formula, source, conventional cell volume [Å³]
"(NH4)2PdCl6 (K2PtCl6 type, Fm-3m, 68 atoms per cell)", measured, 948
"InPO4 (Cmcm, 24 atoms per cell, diffraction)", measured, 282
"Y2O3 (I213, Z = 16, diffraction)", measured, 1190
"GdH3 (HoH3 type, P-3c1, 24 atoms per cell)", measured, 243
"CaMnSi (P4/nmm, 6 atoms per cell, diffraction)", measured, 125
"Sc6FeTe2 (P-62m, Z = 1, polycrystal, 1.5 K, neutron diffraction)", measured, 194
"K2Sr(SO4)2 (kalistrontite, R-3m, hexagonal axes, Z = 3)", measured, 532
"FePd3 (cP4, L1_2 type, Pm-3m, Z = 1)", measured, 57
"KCr2AgO7 (Pnma, Z = 4, diffraction)", measured, 677
"CaSO4 (Cmcm, 24 atoms per cell, diffraction)", measured, 306
"PrInNi2 (Pmma, Z = 2, single crystal, 295 K, single-crystal X-ray diffraction)", measured, 153
"CuFeS2 (chalcopyrite, I-42d, Z = 4)", measured, 292
"Sr (β, bcc, Im-3m, 2 atoms per cell, phase stable above 547 C)", measured, 116
"AlTb3C (cubic antiperovskite, Pm-3m, Z = 1)", measured, 116
"C4H7O4N7 (P-1, 44 atoms per cell, 173 K, diffraction)", measured, 429
"TiIr3 (AuCu3 type, Pm-3m, Z = 1)", measured, 57